Simulation summary

HSE06 gives Cs3BiTe3 [R3m] a lattice constant a of 12.57 Å, a lattice constant c of 7.812 Å, a density of 4.619 g/cm³, a mean distance to the nearest neighbour of 3.266 Å and a mean distance from Bi to its 3 nearest neighbours of 2.865 Å.
r²SCAN gives a P_S center (next to 4 Hg) in ordered Hg0.75Zn0.25S0.5Se0.5 [Pmm2] (1 out of 8) a lattice constant a of 4.130 Å, a lattice constant b of 8.383 Å, a lattice constant c of 5.967 Å, a mean distance from the doped site to its 4 nearest neighbours of 2.443 Å and a change in volume per atom of -0.274 %.
HSE06+D3 predicts that C6H18N8O6S2 [P-1] has a lattice constant a of 6.996 Å, a lattice constant b of 7.161 Å, a lattice constant c of 7.807 Å, a density of 1.653 g/cm³, a mean distance to the nearest neighbour of 1.109 Å and a shortest distance from N to its first shell of neighbours of 1.010 Å.
HSE06 predicts that NaGaAs [C2/m] (pressurized to 6 GPa) has a lattice constant a of 9.545 Å, a lattice constant b of 3.860 Å, a lattice constant c of 6.830 Å, a density of 4.505 g/cm³, a mean distance to the nearest neighbour of 2.576 Å and a shortest distance from Na to its first shell of neighbours of 2.800 Å.
r²SCAN predicts that SrRuIr2Ga4 [R-3m] has a lattice constant a of 4.213 Å and a lattice constant c of 27.60 Å.
r²SCAN gives FeB-type YNi [Pnma] a lattice constant a of 7.190 Å and a lattice constant b of 4.085 Å. In experiments on YNi (Pnma), a = 7.12 Å (single crystal, single-crystal rotation and Weissenberg X-ray photographs, on the paper's own axes).
LDA gives rock-salt PbSe [Fm-3m] a lattice constant a of 6.038 Å. As measured, PbSe (Fm-3m) has a = 6.125 Å (cubic).
AM05 gives covellite CuS [P63/mmc] a lattice constant a of 3.745 Å and a lattice constant c of 16.232 Å. Experimentally, it has a = 3.792, c = 16.34 Å (covellite).
r²SCAN predicts that ordered Cs1.5K0.5AuAs0.5P0.5 [Pm] has a lattice constant a of 6.479 Å, a lattice constant b of 6.627 Å, a lattice constant c of 6.840 Å, a density of 5.619 g/cm³, a mean distance to the nearest neighbour of 3.017 Å and a β of the conventional cell of 109.3 °.
PBEsol gives a Mn_V center in Ti4VN4 [I4/m] (1 out of 4) a lattice constant a of 6.522 Å, a lattice constant c of 4.207 Å, a mean distance from the doped site to its 4 nearest neighbours of 2.019 Å and a change in volume per atom of -0.432 %.
r²SCAN predicts that La3Cu2Sn4 [C2/m] ((100)-plane biaxial strain: -2%) has a lattice constant a of 12.12 Å, a lattice constant b of 4.485 Å, a lattice constant c of 8.825 Å, a density of 7.192 g/cm³, a mean distance to the nearest neighbour of 2.745 Å and a shortest distance from La to its first shell of neighbours of 3.207 Å.
r²SCAN gives Ba3HfZr2O9 [P-3m1] a lattice constant a of 5.934 Å, a lattice constant c of 7.267 Å, a density of 6.872 g/cm³, a mean distance to the nearest neighbour of 2.268 Å and a mean distance from Zr to its 6 nearest neighbours of 2.103 Å.
r²SCAN predicts that Mg2YSi2 [P4/mmm] (-1.6% biaxial strain in the (001) plane) has a lattice constant a of 4.106 Å, a lattice constant c of 5.816 Å, a density of 3.280 g/cm³, a mean distance to the nearest neighbour of 2.619 Å, a shortest distance from Y to its first shell of neighbours of 3.119 Å and a longest distance from Y to its first shell of neighbours of 3.119 Å.
r²SCAN predicts that LiSrZnF6 [P312] has a lattice constant a of 5.133 Å, a lattice constant c of 5.235 Å, a density of 3.808 g/cm³ and a mean distance to the nearest neighbour of 1.999 Å.
r²SCAN predicts that Sr2Au4AgSn3 [P-4m2] (-1% biaxial strain in the (001) plane) has a lattice constant a of 4.683 Å, a lattice constant c of 11.13 Å, a density of 9.709 g/cm³, a mean distance to the nearest neighbour of 2.878 Å, a shortest distance from Ag to its first shell of neighbours of 2.760 Å and a longest distance from Ag to its first shell of neighbours of 2.760 Å.
r²SCAN predicts that SnSi5 [I-4m2] (+2.4% uniaxial strain along [110]) has a lattice constant a of 4.006 Å, a lattice constant c of 16.83 Å, a density of 3.188 g/cm³, a mean distance to the nearest neighbour of 2.418 Å, a shortest distance from Sn to its first shell of neighbours of 2.556 Å and a longest distance from Sn to its first shell of neighbours of 2.556 Å.